formula & space group & case & method & remark & magnetization M [Bohr magnetons per atom] & experiment \\
\hline
Li7Ni5O12 & C2 & - & r2SCAN+U & - & 0.0 & - \\
CeCoGe3 & I4mm & - & r²SCAN & - & 0.0 & saturation moment per atom = 0.086 μB (single crystal, in a saturating field, along c, magnetization) \\
ordered V$_2$NbMo$_{0.5}$W$_{0.5}$Te$_8$ & Amm2 & - & HSE & doubtful: the cells may be in different spin or electronic states, so their differences needn't come from the stated change & 0.2 & - \\
paraelectric lead bismuth niobate & - & - & r²SCAN & - & 0.0 & - \\
Li$_6$U$_2$ZrN$_6$ & P$\bar{3}$1m & - & r²SCAN & - & 0.0 & - \\
SrLa$_6$In$_5$ & Immm & - & r²SCAN & - & 0.1 & - \\
TaNbPd & P4/nmm & - & r²SCAN & - & 0.0 & - \\
Y$_6$Fe$_2$Ge & Immm & - & r²SCAN & - & 0.0 & - \\
triiron aluminide & I4/mmm & FM state & r²SCAN & - & 1.7 & Fe3Al (Fm-3m): saturation moment per atom = 1.3 μB \\
dicalcium ferrite & Fmmm & - & r2SCAN+U & - & 0.0 & - \\
VCo$_6$Si & P4/mmm & - & r²SCAN & - & 0.8 & - \\
TiCo$_4$Cu & F$\bar{4}$3m & - & LDA & doubtful & 0.6 & - \\
ytterbium disilicate & C2/m & - & r²SCAN & the magnetic order is undecided & 0.0 & - \\
LuMoO$_4$ & C2/c & - & r2SCAN+U & - & 0.0 & - \\
CuZnMo2O8 & P1 & - & r²SCAN & - & 0.1 & - \\
Ba$_2$LaFeO$_6$ & Fm$\bar{3}$m & - & LAK & not the ground state & 0.3 & - \\